When WAgCoCu in F-43m is calculated with PBEsol, the volume is 13 Å³ per atom. We ran r2SCAN on Na6O4Zn in P6_3mc and found that its volume is 13 Å³ per atom. When Ga2LiNaS6Si6Zn2 in C2/m is calculated with r2SCAN+rVV10, the volume is 21 Å³ per atom. We ran SevenNet-l3i5 (machine-learned potential) on barium silicide in P4_332 (uniaxial strain ∥ [001]: +1.5%) and found that its volume is 26 Å³ per atom. Experiment gives unstrained BaSi2 (P-3m1) a volume of 25.20 Å³/atom (diffraction). We ran vdW-DF-cx on CuAlP2Se6 in R3 and found that its volume is 22 Å³ per atom. When Ba2HfO6Zr in Fm-3m is calculated with r2SCAN, the volume is 15 Å³ per atom. We ran HSE06 on MgCdSSe in R3m and found that its volume is 26 Å³ per atom. When Ag2CeCs2S4 in C2/m is calculated with r2SCAN+rVV10, the volume is 27 Å³ per atom. When Rh4Ru in C2/m is calculated with r2SCAN+rVV10+SOC, the volume is 14 Å³ per atom. When aluminium orthophosphate in Cmmm is calculated with SevenNet-l3i5 (machine-learned potential), the volume is 8 Å³ per atom. As measured, AlPO4 (P3221) has a volume of 12.88 Å³/atom (298 K, diffraction). We ran r2SCAN on Gd7Pd3 in P6_3mc and found that its volume is 28 Å³ per atom. Experimentally, Gd7Pd3 (P63mc) has a volume of 27.07 Å³/atom (diffraction). We ran HSE06 on AgIn3La in I4mm and found that its volume is 26 Å³ per atom. We ran r2SCAN+rVV10 on Cl8CsCuHg2 in P-1 and found that its volume is 28 Å³ per atom. We ran r2SCAN on CoPdNi4 in P3m1 (+2.4% uniaxial strain along [11-20]) and found that its volume is 12 Å³ per atom. We ran r2SCAN on Cu5InSi in P4/mmm and found that its volume is 14 Å³ per atom. We ran r2SCAN on Sc4Ir3Zn in I4/mmm and found that its volume is 17 Å³ per atom. When Br3ClCuGa in P1 is calculated with PET-OMAD-S (machine-learned potential), the volume is 28 Å³ per atom. When hcp elemental erbium is calculated with revPBE, the volume is 32 Å³ per atom. Measurements on it find a volume of 30.50 Å³/atom (43 K, diffraction). When Fe8NiRu in P3m1 is calculated with r2SCAN, the volume is 12 Å³ per atom. We ran r2SCAN on CaMn4Si4Zr in P4/mmm and found that its volume is 15 Å³ per atom. We ran r2SCAN on AlLa4Si in R3m and found that its volume is 31 Å³ per atom. We ran PBEsol on CGaOY in R-3m and found that its volume is 13 Å³ per atom. When Tl2GaSnSe4 in C2 is calculated with r2SCAN+rVV10, the volume is 28 Å³ per atom. When AgAl5Po8 in C2 is calculated with r2SCAN+rVV10, the volume is 34 Å³ per atom.